The measured first ionisation energy of La is 5.58 eV. What is the first ionisation energy of Ce? It is 5.54 eV. Pr has a first ionisation energy of 5.47 eV. The first ionisation energy of the Nd atom is 5.53 eV. For Pm, the first ionisation energy is 5.58 eV. Tables give the first ionisation energy of Sm as 5.64 eV.